DFT-PBEsol predicts that NaMnO2 (space group P2/c) has a largest on-site spin moment of 3.159 μB. Experiment gives NaMnO2 (C2/m) an ordered moment of 2.92 μB (for Mn, neutron powder diffraction). DFT-PBEsol predicts that VMnCsF6 (space group P312) has a largest on-site spin moment of 4.426 μB. GAM predicts that the Ir_{Co} defect (8-fold site) in Ga4Co3Mn (space group P4/mmm) (1 out of 12) (remark: doubtful) has a largest on-site spin moment of 3.277 μB. HSE06+D3(BJ) predicts that a freestanding sheet of VTaSnS6 (space group Cm) (1-layer) has a largest on-site spin moment of 1.785 μB. DFT-r2SCAN predicts that the double perovskite IrZnLa2O6(010) surface (thickness t = 5.7 Å) has a largest on-site spin moment of 0.519 μB. optPBE-vdW gives TlMoOCl4 (space group C2) a largest on-site spin moment of 0.792 μB. DFT-HSE06 predicts that AlMoF6 (space group Fm-3m) has a largest on-site spin moment of 2.627 μB. r2SCAN+rVV10 predicts that MnCs2F5 (space group P4/mmm) (remark: not the ground state) has a largest on-site spin moment of 3.434 μB. DFT-PBEsol gives Fe2Pt (space group Fd-3m) (spins tetrahedral) a largest on-site spin moment of 2.066 μB. WC predicts that γ-MnS (space group P63mc) (at 1.5 GPa) (remark: not the ground state; doubtful: differences from other cells or methods may come from unequal k-meshes, smearings or other settings) has a largest on-site spin moment of 4.075 μB, a magnetocrystalline anisotropy energy (MAE, easy axis positive) of -0.009 meV atom⁻¹, a volumetric magnetocrystalline anisotropy K_mc (positive for easy axis, negative for easy plane) of -0.071 MJ/m³ and an orbital contribution to the magnetic moment of the most magnetic element of 0.008 μB. Experimentally, MnS (wurtzite, P63mc) at ambient pressure has an ordered moment of 5 μB (for Mn). PBEsol+U gives WMnBaO6 (space group P312) (uniaxially strained by -2% along [11-20]) a largest on-site spin moment of 3.088 μB. DFT-HSE06 gives SmLiS2 (space group P4/mmm) a largest on-site spin moment of 5.005 μB. DFT-r2SCAN gives MoVF6 (space group R-3) a largest on-site spin moment of 2.518 μB. r2SCAN+D3(BJ) gives Cu3Nb2S8 (space group P-3m1) a largest on-site spin moment of 0.340 μB.